[hybrid DFT (HSE06)] C11H9Cl2N3O (No. 2): calculated band gap = 4.41 eV
[PET-MAD-S 1.6 (machine-learned potential)] AgTeF6 (No. 225), +2.4% biaxial strain in the (111) plane: energy relative to the unstrained cell = 0.671 meV/atom, mean in-plane stress, positive in tension = 0.284 GPa
[DFT (r2SCAN)] Zn5Al3 (R-3m): formation energy = 0.03 eV per atom
[DFT (r2SCAN)] (001)-oriented double perovskite Sr2NiReO6 surface, terminated by half a plane of Sr2O2 over NiReO4: moment within spheres of topmost atoms (Ni) = 1.18 μB, moment within spheres of topmost atoms (Re) = 0.09 μB
[DFT (r2SCAN)] intermetallic Sc3Mn2Ga9 (No. 71): states at the Fermi level per eV per atom of its element (Sc 3d) = 0.55, states at the Fermi level per eV per atom of its element (Mn 3d) = 0.61, states at the Fermi level per eV per atom of its element (Ga 4s) = 0.019, states at the Fermi level per eV per atom of its element (Ga 4p) = 0.14
[DFT (r2SCAN)] strontium copper antimonide SrCu3Sb2 (No. 12): unscreened plasma energy of free electrons = 3.24 eV, least unscreened plasma energy over polarisations = 1.99 eV, lowest plasmon = 13.65 eV, sunlight absorbed by an opaque piece = 53 %, daylight through a 10 nm film = 29 %, width of hyperbolic range = 0.00 eV
[DFT (r2SCAN)] samarium gallium oxide Sm3GaO6 (No. 36) (remark: 4f levels left out): switching barrier upper bound = 237 meV/atom, polar well depth upper bound = 237 meV/atom, ideal switching field upper bound = 178 MV/cm, non-polar reference's energy above the crystal = 237 meV/atom
[r2SCAN0] manganese monoxide (MnO) (No. 36), -3% biaxial strain in the (001) plane, other dimensions held: net magnetic moment = 0.00 μB per atom
[Boltzmann equation in the hybrid HSE06] sodium copper oxide Na5Cu7O6 (No. 71), temperature: 300: mean lattice thermal conductivity at 300 K by the Boltzmann equation in HSE06 = 1.96 W/(m K), lattice thermal conductivity in its worst direction at 300 K by the Boltzmann equation in HSE06 = 1.74 W/(m K), ratio of the best direction's lattice thermal conductivity to the worst's at 300 K by the Boltzmann equation in HSE06 = 1.28, mean width of the phonons, as a share of their frequency, at 300 K by the Boltzmann equation in HSE06 = 2.34 %, share of the lattice thermal conductivity that is tunnelling between modes at 300 K by the Boltzmann equation in HSE06 = 13.94 %
[DFT (r2SCAN)] RaPb(BO3)2 (R-3): field gradient Vzz (Ra) = -28.1 ×10²¹ V/m², field gradient's asymmetry (Ra) = 0.00, field gradient Vzz (Pb) = 1.29 ×10²¹ V/m², field gradient's asymmetry (Pb) = 0.00, field gradient Vzz (B) = 2.69 ×10²¹ V/m², field gradient's asymmetry (B) = 0.00
[r2SCAN+rVV10] rubidium potassium chloride Rb5KCl6 (No. 12): hole mass (along b) = 3.9 m_e, hole mass (at 5° from [101]) = 3.9 m_e, hole mass (at 5° from [10−1]) = 3.9 m_e
[hybrid DFT (HSE06)] Sc2AlCrS6 (R3): calculated band gap = 1.98 eV
[hybrid DFT (HSE06)] Cs2PtH6 (Fm-3m), (110) surface, ending in 2 H over Cs2PtH2, from the bulk band edges: surface electron affinity = 1.26 eV
[r2SCAN+U+rVV10] cesium thallium manganese bromide Cs2TlMnBr6 (No. 225): formation energy = -1.44 eV per atom
[DFT (r2SCAN)] calcium ruthenium iridium germanide Ca2RuIrGe2 (No. 72): plasma frequency = 2.66 eV, rms Fermi velocity = 3.13 ×10⁵ m/s, resistivity times mean free path = 23.5 ×10⁻¹⁶ Ω m², lowest plasma frequency = 1.74 eV, highest plasma frequency = 3.04 eV, resistivity times mean free path along best axis = 19.2 ×10⁻¹⁶ Ω m²
[DFT (r2SCAN)] Y3IrAu2 (P4/mmm): resistivity times mean free path along worst axis = 15.7 ×10⁻¹⁶ Ω m²
[r2SCAN+U] LiUSiO5 (No. 15): electrons per atom (filled shells, U 6d) = 1.6, band centre from the valence band top (filled shells, U 6d) = -4.02 eV, electrons per atom (filled shells, U 5f) = 2.5, band centre from the valence band top (filled shells, U 5f) = -1.56 eV, electrons per atom (filled shells, Si 3p) = 0.8, band centre from the valence band top (filled shells, Si 3p) = -4.62 eV
[DFT (r2SCAN)] intermetallic CaAcZn2 (No. 225): mean Bader charge (Ca) = 1.30 e, mean Bader charge (Ac) = 1.26 e, mean Bader charge (Zn) = -1.28 e
[hybrid DFT (HSE06)] MgDy2S3 (P-3m1): volume = 21.7 Å³ per atom
[DFT (r2SCAN)] Sc3SnCN (No. 164): mean Bader charge (Sc) = 1.68 e, mean Bader charge (Sn) = -0.99 e, mean Bader charge (C) = -2.09 e, mean Bader charge (N) = -1.97 e
[DFT (PBEsol)] TiNb2Si2 (P4/mbm): volume = 15.3 Å³ per atom
[DFT (r2SCAN)] Sn2(PO4)2(SO4) (Cc): energy above hull = 0.0 meV/atom, cohesive energy = 4.91 eV/atom, density = 3.68 g/cm³, formation energy with spin-orbit coupling = -1.949 eV/atom
[hybrid DFT (HSE06)] CsMnPO3F3 (P21): sizes of the largest moments within atomic spheres (Mn) = 3.25 μB
[DFT (PBEsol)] barium zinc oxide (BaZnO2) (No. 166), at 1 GPa: lowest optical phonon at the zone centre (negative if imaginary) = 104.2 cm⁻¹, mean lattice thermal conductivity at 300 K = 8.085 W/(m K), lattice thermal conductivity across the c axis at 300 K = 7.010 W/(m K), lattice thermal conductivity along the c axis at 300 K = 10.23 W/(m K), mean lattice thermal conductivity at 300 K with a single isotope of each element = 8.150 W/(m K)
[DFT (LDA)] calcium iridium gallium silicide CaIr2GaSi (No. 129): calculated band gap = 0.00 eV
[r2SCAN with HSE06 band edges] zinc beryllium sulfide Zn3BeS4 (No. 121), Ni dopant on a Zn site, site 2a at 0 0 0, in the growth that favours it most: formation energy with Fermi level at valence band top (charge +1) = -0.04 eV, formation energy with Fermi level at valence band top (charge 0) = 0.40 eV, formation energy with Fermi level at valence band top (charge -1) = 2.72 eV, formation energy with Fermi level at valence band top (charge -2) = 6.76 eV
[DFT (PBEsol)] B19 TiAu martensite, at 10 GPa: density of states within about 0.2 eV of the Fermi level = 0.908 states/eV per atom, mean Fermi velocity = 3.419 10⁵ m/s, spin polarisation near the Fermi level = 4.44 %, largest spin moment on one atom = 0.361 μB [measured: TiAu (orthorhombic Pmma) at ambient pressure: ordered moment 0.15 μB (for Ti, neutron diffraction)]
[DFT (r2SCAN)] intermetallic PtCuAu3 (No. 15): nearest neighbours (Cu–Au) = 2.76 Å, nearest neighbours (Pt–Au) = 2.79 Å, nearest neighbours (Pt–Cu) = 2.79 Å
[r2SCAN with HSE06 band edges] rhombohedral Al4C3 (R-3m), Ti on Al's site, site 6c at 0 0 0.13 (remark: further charges may be stable): unpaired electrons (charge +1) = 0.00, unpaired electrons (charge 0) = 1
[DFT (r2SCAN)] BaCu2(AsO4)2 (No. 14): rms displacement along one axis at 0 K (Ba) = 0.041 Å, rms displacement along one axis at 0 K (Cu) = 0.045 Å, rms displacement along one axis at 0 K (As) = 0.036 Å, rms displacement along one axis at 0 K (O) = 0.061 Å
[r2SCAN+U] vanadyl arsenate (VO(AsO4)) (No. 9): density = 3.91 g/cm³, energy above competing phases = -23 meV/atom
[WC] ScPbIO6 (No. 149): formation energy = -1.51 eV per atom